As measured, BAs (F-43m) has a volume of 13.63 Å³/atom (diffraction). With r2SCAN, we obtain for cubic BAs [F-43m] an atomic volume of 14 Å³/atom.
With r2SCAN, we obtain for TaIr2 [Cmcm] an atomic volume of 15 Å³/atom.